* Ti5Pt (Cmmm): DFT (r2SCAN) (remark: The state that began with all its spins parallel has lost its moments, and lies 64 meV per spin above this order in r2SCAN, which is far less than parallel spins do in the model. So its spins don't follow the model, and none of these values can be relied on) Curie-Weiss temperature θ_CW -328 K
* ZnInSb (Pnma): r2SCAN+rVV10 V/N 24.5 Å³/atom
* HfPdAgIn(110) slab (F-43m), 9.3 Å film: MGGAC computed energy band gap 0.00 eV
* silica (Pna2_1): DFT (r2SCAN) ΔE_f -3.05 eV/atom [observed: SiO2 (alpha, P3121): formation enthalpy -910.94 kJ/mol (298 K)]
* CdAt2 (P-3m1): r2SCAN+rVV10 energy above the convex hull 0.0 meV per atom, crystallographic density D_x 7.64 g/cm3, SOC-corrected formation energy -0.431 eV/atom
* Mg2IrTcO6 (P2_1/c): DFT (r2SCAN) net spin moment 0.00 μ_B/atom
* Ag2TaSbO6 (Imm2): DFT (r2SCAN) bulk elastic modulus 146 GPa
* Y3ScZn2 (Pmc21): DFT (r2SCAN) colour parameter L* 78, a* 0.00, b* (CIELAB color) 4, C* 4
* K2Zn(NH2)4 (P21/c): DFT (r2SCAN) hole effective mass at 5° from the normal to the ab plane 6.4 m_0, effective hole mass parallel to b 29 m_0, hole effective mass at 5° from the a axis 30 m_0
* BiGaTi2S6 (P2_1/m): DFT (r2SCAN) μ_0M_s 0.11 T, spin polarization at E_F 100 %
* RhAsS4 (C2/m): r2SCAN + spin-orbit coupling (remark: The undoped crystal's own electrons and holes change the coefficient by 10 μV/K or more up to 10¹⁹ per cm³ at 900 K, and the second set's often at heavier doping and lower temperature too. Those values hang on the gap, and on giving electrons and holes the same relaxation time. r2SCAN usually makes a gap too narrow. HSE06 gives these bands a gap of 1.41 eV) Seebeck coefficient at zero doping and 600 K with 1/τ(E) ∝ DOS(E) -733 μV K⁻¹, Seebeck coefficient at zero doping and 900 K with 1/τ(E) ∝ DOS(E) -456 μV K⁻¹
* Rb2CuVS4 (Fddd): DFT (LDA) V/N 24.0 Å³/atom [observed: volume 26.55 Å³/atom (293 K, diffraction)]